PuTl2O4 in C2/m, #12 | r²SCAN+U | theoretical VBM–CBM gap: 1.17 eV
SnLiSbS4 in Imma, #74 | HSE06 | theoretical VBM–CBM gap: 0.59 eV
Mn5Co in P-62m | LAK | theoretical VBM–CBM gap: 0.00 eV
GeBi2Se4 in R-3m, #166 | LDA (VWN) | theoretical VBM–CBM gap: 0.37 eV
BaGa2SiS6 in P1 | HSE06 | theoretical VBM–CBM gap: 3.84 eV [expt.: BaGa2SiS6 (alloy, R3): band gap 3.75 eV]
ScNi5As in P4/mmm | HSE06 | theoretical VBM–CBM gap: 0.00 eV
cesium fluorosilicate in Fm-3m, #225, +1% biaxial strain in the (111) plane | sX-LDA | theoretical VBM–CBM gap: 9.25 eV
chalcopyrite SnMgSb2 | GW (G₀W₀@r²SCAN) | theoretical VBM–CBM gap: 1.13 eV
La3SbSe6 in Cmc21 | HSE06 | theoretical VBM–CBM gap: 1.69 eV
Mg2K3F7 in I4/mmm, #139 | HSE06 | theoretical VBM–CBM gap: 9.12 eV
TiHf2Se3S3 in P1, #1 | SCAN | theoretical VBM–CBM gap: 0.54 eV
lanthanum copper oxysulfide in P4/nmm, #129 | HSE06 | theoretical VBM–CBM gap: 2.98 eV [expt.: band gap 3.14 eV (tetragonal layered LaCuOS-type, powder, optical absorption edge)]
AsNS2F6 in C2/m, at 2 GPa | HSE06+D3 | theoretical VBM–CBM gap: 3.40 eV
Co3Ge in Pm-3m, #221 | r2SCAN | theoretical VBM–CBM gap: 0.00 eV
ScAg4In in P6/mmm | r2SCAN | theoretical VBM–CBM gap: 0.00 eV
ordered Ga0.4Sc0.6N in C2/m, #12 | HSE06 | theoretical VBM–CBM gap: 1.93 eV
Li3ScPu2Te6 in C2/m | HSE06 | theoretical VBM–CBM gap: 1.48 eV
PbSb2O6-type manganese antimonate | HSE06 | theoretical VBM–CBM gap: 2.99 eV [expt.: MnSb2O6 (P321): band gap 1.78 eV (nanostructure, photoacoustic spectroscopy)]
C15H10AgN5O4 in P21, #4 | HSE06 | theoretical VBM–CBM gap: 3.34 eV
Nb3Sr2LiO10 in C2, #5 | HSE06 | theoretical VBM–CBM gap: 2.96 eV
Ta3Nb3Ir2 in Pmm2 | r2SCAN | theoretical VBM–CBM gap: 0.00 eV
In6Ir in P4/mmm, #123, -2% biaxial strain in the (001) plane | mBEEF | theoretical VBM–CBM gap: 0.00 eV
Ba2Sr2P2O in I4/mmm | HSE06 | theoretical VBM–CBM gap: 1.24 eV
V5Ir in Cmmm, (100) surface, 8.5 Å film | LDA | theoretical VBM–CBM gap: 0.00 eV